First-principles data

r2SCAN predicts that the nickel ruthenium arsenide NiRuAs₆ in C2/m has a N(EF) of 0.031 per eV per atom. HSE06 predicts that the (010) facet of rubidium silver mercury selenide RbAgHgSe₂ in C2/m (slab thickness = 8.8 Å) has a surface electron affinity χ of 2.69 eV. r2SCAN predicts that the Sc-Zr-Cu compound ScZr₂Cu₃ in P4/mmm has a total magnetic moment per atom of 0.00 μB per atom. r2SCAN predicts that the aluminum titanium nitride AlTi₄N₃ in P6₃/mmc has an αV/3 at 300 K of 7.2 10⁻⁶/K, a mean coefficient of linear thermal expansion from 300 to 1000 K of 8.7 10⁻⁶/K, a direction-averaged linear thermal expansivity at 300 K from a full quasi-harmonic calculation of 7.4 10⁻⁶/K, an electronic contribution to the CTE of 0.1 10⁻⁶/K, a thermodynamic Gruneisen parameter (300 K) of 1.59 and a (∂P/∂T)_V at 300 K of 4.4 MPa/K. As measured, AlTi4N3 (P63/mmc) has a linear thermal expansion coefficient of 9.7 10⁻⁶/K (polycrystal, 298 to 1370 K, dilatometry). r2SCAN gives GaAl2P3 in Cc a main Raman peak position of 334 cm-1, an area percentage of the strongest Raman peak of 18, a Raman efficiency (strongest line) of 100 ×10⁻⁹ per cm per sr, a spectrally integrated Raman efficiency (all bands) of 570 ×10⁻⁹ per cm per sr and a mean optical dielectric constant of 7.97. r2SCAN+rVV10 predicts that the cadmium hafnium chloride CdHfCl₆ in P3̄1c has a mean atomic volume of 26.5 Å^3/atom. r2SCAN+rVV10 with HSE06 band edges gives pyrite-type PdAs₂(100)/orthorhombic PtGeSe(010) (remark: this method failed a lab check: a barrier's change between two metals on one substrate) an electron injection barrier of 0.549 eV and a hole injection barrier of 0.348 eV. r2SCAN+U predicts that Sr6YFe(BO3)6 in R-3 (at 600 K) has a phonon frequency below which 50% of the heat is carried for a grain size of 100 nm of 55 cm-1 and a phonon frequency below which 90% of the heat is carried for a grain size of 100 nm of 209 cm-1.